PbPo (Fm-3m): theory against experiment

### Volume
| source | value | notes |
|---|---|---|
| HSE06+D3 | 34.4 Å³/atom | calculated |
| PBEsol | 35.51 Å³/atom | calculated |
| r²SCAN+rVV10 | 36.22 Å³/atom | calculated |
| optB86b-vdW | 36.5 Å³/atom | calculated |
| HSE06 | 36.66 Å³/atom | calculated |
| TM | 35.8 Å³/atom | calculated |
| r2SCAN | 37.03 Å³/atom | calculated |
| PET-MAD-S 1.6 (machine-learned potential) | 37.03 Å³/atom | calculated |
| lab | 35.77 Å³/atom | diffraction |

### Lattice constant a
| source | value | notes |
|---|---|---|
| PBEsol | 6.574 Å | calculated |
| r2SCAN | 6.667 Å | calculated |
| HSE06 | 6.644 Å | calculated |
| lab | 6.59 Å | NaCl type, 298 K |

### Density
| source | value | notes |
|---|---|---|
| HSE06 | 9.425 g/cm³ | calculated |
| r2SCAN | 9.33 g/cm³ | calculated |
| optB86b-vdW | 9.47 g/cm³ | calculated |
| r²SCAN+rVV10 | 9.54 g/cm³ | calculated |
| PBEsol | 9.73 g/cm³ | calculated |
| HSE06+D3 | 10.05 g/cm³ | calculated |
| lab | 9.6 g/cm³ | halite |